Calculations on Sr$_2$YbTaO$_6$ (strontium ytterbium tantalum oxide) (P2$_1$/c) with DFT (r2SCAN) (remark: the magnetic order is undecided) yield a maximum on-site magnetic moment of 0.94 Bohr magnetons and a magnetisation μ$_{0M}$ of 0.00 T.

Calculations on intermetallic YFe$_4$Al$_8$ (I4/mmm) with DFT (r2SCAN) yield a maximum on-site magnetic moment of 2.01 Bohr magnetons, a magnetisation μ$_{0M}$ of 0.43 T, an absolute DOS spin polarization at E$_F$ of 45 % and an E(lowest non-FM order) − E(FM) of 5 meV per magnetic atom.

Calculations on InW$_2$O$_6$ (indium tungsten oxide) (Fm$\bar{3}$m) with r2SCAN+rVV10 (remark: the magnetic order is undecided) yield a maximum on-site magnetic moment of 0.05 Bohr magnetons, a magnetisation μ$_{0M}$ of 0.02 T, an absolute DOS spin polarization at E$_F$ of 1 % and an E(lowest non-FM order) − E(FM) of 1 meV per magnetic atom.

Calculations on Mn3Al2Ge (Pmmm) with DFT (r2SCAN) yield a maximum on-site magnetic moment of 3.32 Bohr magnetons, a magnetisation μ$_{0M}$ of 0.00 T, an absolute DOS spin polarization at E$_F$ of 0.00 % and an E(lowest non-FM order) − E(FM) of -116 meV per magnetic atom.

With DFT (r2SCAN), we obtain for Sr$_7$AuGa$_{16}$Te$_{16}$Se$_{16}$ (P2) a maximum on-site magnetic moment of 0.23 Bohr magnetons, a magnetisation μ$_{0M}$ of 0.00 T and an E(lowest non-FM order) − E(FM) of -12 meV per magnetic atom.

With DFT (r2SCAN), we obtain for Sn4C (Cmcm) a maximum on-site magnetic moment of 0.19 Bohr magnetons, a magnetisation μ$_{0M}$ of 0.00 T, an absolute DOS spin polarization at E$_F$ of 0.00 % and an E(lowest non-FM order) − E(FM) of -6 meV per magnetic atom.

Calculations on HfCoGe2 (P4/nmm) with DFT (r2SCAN) yield a maximum on-site magnetic moment of 0.90 Bohr magnetons, a magnetisation μ$_{0M}$ of 0.00 T, an absolute DOS spin polarization at E$_F$ of 0.00 % and an E(lowest non-FM order) − E(FM) of -11 meV per magnetic atom.

Calculations on Sc$_5$As$_2$ (scandium arsenide) (Cmcm) with DFT (r2SCAN) (remark: the magnetic order is undecided) yield a maximum on-site magnetic moment of 0.26 Bohr magnetons, a magnetisation μ$_{0M}$ of 0.00 T, an absolute DOS spin polarization at E$_F$ of 3 % and an E(lowest non-FM order) − E(FM) of 1 meV per magnetic atom.

With DFT (r2SCAN), we obtain for GdScS$_3$ (gadolinium scandium sulfide) (Pnma) (remark: the magnetic order is undecided) a maximum on-site magnetic moment of 6.97 Bohr magnetons, a magnetisation μ$_{0M}$ of 0.00 T and an E(lowest non-FM order) − E(FM) of 0.0 meV per magnetic atom.

With r2SCAN+U+rVV10, we obtain for NiMn$_2$O$_6$ (nickel manganese oxide) (P$\bar{3}$1m) a maximum on-site magnetic moment of 2.66 Bohr magnetons, a magnetisation μ$_{0M}$ of 0.76 T and an E(lowest non-FM order) − E(FM) of 1 meV per magnetic atom.

Calculations on intermetallic Mn$_4$Fe$_5$ (I4/mmm) with DFT (r2SCAN) yield a maximum on-site magnetic moment of 3.41 Bohr magnetons, a magnetisation μ$_{0M}$ of 1.33 T, an absolute DOS spin polarization at E$_F$ of 28 % and an E(lowest non-FM order) − E(FM) of -91 meV per magnetic atom.

With DFT (r2SCAN), we obtain for Ca3Fe3As5P (P-1) a maximum on-site magnetic moment of 2.76 Bohr magnetons, a magnetisation μ$_{0M}$ of 0.00 T, an absolute DOS spin polarization at E$_F$ of 0.00 % and an E(lowest non-FM order) − E(FM) of -255 meV per magnetic atom.

Calculations on Tb$_6$CrSbTe (P$\bar{6}$) with DFT (r2SCAN) (remark: 4f moments left out) yield a maximum on-site magnetic moment of 3.51 Bohr magnetons, a magnetisation μ$_{0M}$ of 0.05 T, an absolute DOS spin polarization at E$_F$ of 1 % and an E(lowest non-FM order) − E(FM) of 101 meV per magnetic atom.

With DFT (r2SCAN), we obtain for Ti$_5$SnSb$_2$ (titanium tin antimonide) (I4/mcm) (remark: the magnetic order is undecided) a maximum on-site magnetic moment of 0.10 Bohr magnetons, a magnetisation μ$_{0M}$ of 0.04 T, an absolute DOS spin polarization at E$_F$ of 16 % and an E(lowest non-FM order) − E(FM) of 1 meV per magnetic atom.

Calculations on PtVO$_4$ (platinum vanadium oxide) (I4$_1$md) with r2SCAN+U yield a maximum on-site magnetic moment of 0.88 Bohr magnetons, a magnetisation μ$_{0M}$ of 0.00 T and an E(lowest non-FM order) − E(FM) of -4 meV per magnetic atom.

With DFT (r2SCAN), we obtain for Sr$_8$Ca$_8$Y$_7$BeRu$_8$O$_{48}$ (P1) (remark: the magnetic order is undecided) a maximum on-site magnetic moment of 1.57 Bohr magnetons, a magnetisation μ$_{0M}$ of 0.00 T and an E(lowest non-FM order) − E(FM) of -23 meV per magnetic atom.

With DFT (r2SCAN), we obtain for CrNb$_{11}$O$_{12}$ (chromium niobium oxide) (I4/mmm) a maximum on-site magnetic moment of 2.13 Bohr magnetons, a magnetisation μ$_{0M}$ of 0.00 T and an absolute DOS spin polarization at E$_F$ of 0.00 %.

With DFT (r2SCAN), we obtain for Zr$_3$Co$_4$Ge$_4$ (zirconium cobalt germanide) (Immm) (remark: the magnetic order is undecided) a maximum on-site magnetic moment of 1.07 Bohr magnetons, a magnetisation μ$_{0M}$ of 0.00 T, an absolute DOS spin polarization at E$_F$ of 0.00 % and an E(lowest non-FM order) − E(FM) of -2 meV per magnetic atom.

With DFT (r2SCAN), we obtain for LaNi2Rh3 (Cmmm) (remark: the magnetic order is undecided) a maximum on-site magnetic moment of 0.59 Bohr magnetons, a magnetisation μ$_{0M}$ of 0.00 T, an absolute DOS spin polarization at E$_F$ of 0.00 % and an E(lowest non-FM order) − E(FM) of -3.2 meV per magnetic atom.

With r2SCAN+rVV10, we obtain for Cr$_2$Re$_4$O$_{16}$(O$_2$)·12H$_2$O (P$\bar{1}$) a maximum on-site magnetic moment of 2.30 Bohr magnetons, a magnetisation μ$_{0M}$ of 0.00 T and an E(lowest non-FM order) − E(FM) of -13.2 meV per magnetic atom.

Calculations on KUSe$_4$ (potassium uranium selenide) (C2/m) with r2SCAN+rVV10 yield a maximum on-site magnetic moment of 1.98 Bohr magnetons, a magnetisation μ$_{0M}$ of 0.00 T and an E(lowest non-FM order) − E(FM) of -2 meV per magnetic atom.

Calculations on γ′-Ni3Al (Pm-3m) with DFT (r2SCAN) yield a maximum on-site magnetic moment of 0.36 Bohr magnetons, a magnetisation μ$_{0M}$ of 0.24 T, an absolute DOS spin polarization at E$_F$ of 60 % and an E(lowest non-FM order) − E(FM) of 27 meV per magnetic atom. When it is measured, the ordered moment is 0.075 μB (cubic Cu3Au type (L1_2), for Ni, magnetisation) and the saturation moment per atom is 0.0563 μB (magnetization measurement).

Calculations on C3MnY3 (No. 63) with DFT (r2SCAN) yield a maximum on-site magnetic moment of 0.88 Bohr magnetons, a magnetisation μ$_{0M}$ of 0.00 T, an absolute DOS spin polarization at E$_F$ of 0.00 % and an E(lowest non-FM order) − E(FM) of -38 meV per magnetic atom.

Calculations on MgFeH$_3$ (magnesium iron hydride) (Pm$\bar{3}$m) with DFT (r2SCAN) yield a maximum on-site magnetic moment of 0.87 Bohr magnetons, a magnetisation μ$_{0M}$ of 0.33 T, an absolute DOS spin polarization at E$_F$ of 100 % and an E(lowest non-FM order) − E(FM) of 43 meV per magnetic atom.